First-principles data

With r2SCAN, we obtain for rhombohedral BaTiO3 (space group R3m) (+1% biaxial strain in the (0001) plane) a strain normal to the (0001) plane of -0.256 %. With vdW-DF-C09, we obtain for NiBrI (space group R3m) (remark: doubtful: it includes the strain energy of another functional's geometry) a formation energy of -0.7 eV per atom. Calculations on δ-HfN ((110) plane strained biaxially by -3.6%) with PBE+SOC yield a calculated band gap of 0.0 eV. Measurements on unstrained HfN (Fm-3m) find a band gap of 0 eV (a metal, no gap). Calculations on K3Ba3SbP2 (space group P-62m) with r²SCAN+rVV10 (remark: without LO-TO splitting) yield a highest zone-center phonon of 204 cm⁻¹. With HSE06, we obtain for AsSeI (space group P2_12_12_1) a calculated band gap of 2.0 eV. Calculations on defect chalcopyrite HgGa2S4 (space group I-4) with r²SCAN+rVV10 yield a shear modulus of 23.5 GPa and a Young's modulus of 60.3 GPa. With PBEsol, we obtain for HfAu2In intermetallic (space group Fm-3m) a formation energy of -0.4 eV per atom. With r2SCAN, we obtain for the (11-20) surface of Cd2HgS2Te (space group P3m1) (6.4 Å film) a surface ionization energy of 5.7 eV. Calculations on 4H-SiC, doped with 10^18 cm⁻³ Ga, grown at 1900 °C with anion share 0.8 with r²SCAN yield a log10 of the holes per cm³ of 17.28, an acceptor level of 0.183 eV, a log10 of the compensating charge per cm³ of 12.72 and a supersaturation of -0.990 eV. With HSE06, we obtain for a two-dimensional (2D) nanosheet of Bi3GaSe3Te3 a calculated smallest direct gap of 1.381 eV. With PBEsol, we obtain for wurtzite ZnTe a volume of 28 Å³ per atom. In experiments on it, the volume is 27.59 Å³/atom (diffraction). Calculations on EuPt2Si2 (space group P4/nmm) with r2SCAN yield a bulk modulus of 140 GPa. Calculations on PtRhCu2 intermetallic (space group I-4m2) with PBE yield a formation energy of 0.0 eV per atom. Calculations on BaUO3 (space group Pnma) with r²SCAN+rVV10 yield a calculated least direct gap of 0.46 eV. With PBEsol, we obtain for HfZrN2 (space group P4/mmm) a lowest optical phonon at the zone centre (negative if imaginary) of 176.7 cm⁻¹, a resistivity from phonons at 300 K (in the basal plane) of 11.20 μΩ cm, a resistivity from phonons at 300 K (along c) of 10.97 μΩ cm, an electron-phonon coupling constant λ of 0.696 and an electrons' mean free path at 300 K of 6.094 nm. Calculations on the magnesium zinc oxide MgZn3O4 (space group Pm-3m) with r²SCAN+rVV10 (remark: doubtful: it includes the strain energy of another functional's geometry) yield a formation energy of -2.0 eV per atom.